| Crystal | Space group | System | Functional | Result | expt. |
|---|---|---|---|---|---|
| LuSn2 | - | (001) thin film, ~8 Å thick, outermost Lu replaced by Sc | HSE06 | density of states within about 0.2 eV of the Fermi level 0.420 states/eV per atom | - |
| rhombohedral Hf2V3Fe | R-3m | - | PBEsol | density of states within about 0.2 eV of the Fermi level 0.945 states/eV per atom | - |
| tetragonal Ti2Ag3 | I4/mmm | - | r²SCAN | density of states within about 0.2 eV of the Fermi level 0.612 states/eV per atom; spin polarisation near the Fermi level -0.02 %; largest spin moment on one atom 0.920 μB | - |
| orthorhombic ordered Nb0.5Ta0.5 | Cmmm | fixed NbMo cell | r²SCAN | density of states within about 0.2 eV of the Fermi level 1.250 states/eV per atom; mean Fermi velocity 5.899 10⁵ m/s | - |
| tetragonal MgZr2Mo | P4/mmm | uniaxially strained by +2.25% along [001], zero transverse strain | r²SCAN | density of states within about 0.2 eV of the Fermi level 0.925 states/eV per atom; mean Fermi velocity 3.139 10⁵ m/s; energy relative to the unstrained cell 2.394 meV/atom; uniaxial stress, positive in tension 1.666 GPa | - |
| tetragonal Co3Pt2Si5 | P4/mmm | - | r²SCAN | density of states within about 0.2 eV of the Fermi level 0.596 states/eV per atom | - |
| cubic W6IrNi | Pm-3 | fixed Nb6IrNi cell | SCAN | density of states within about 0.2 eV of the Fermi level 1.171 states/eV per atom | - |
| cubic perovskite strontium ferrate(IV) | Pm-3m | (111) in-plane biaxial strain of +2%, no out-of-plane cell relaxation | r²SCAN | density of states within about 0.2 eV of the Fermi level 0.143 states/eV per atom; spin polarisation near the Fermi level 41.49 %; largest spin moment on one atom 3.439 μB; mean in-plane stress, positive in tension 7.375 GPa | SrFeO3 (Pm-3m): ordered moment = 2.96 μB (for Fe, at 2 K, by neutron diffraction, on a single crystal) |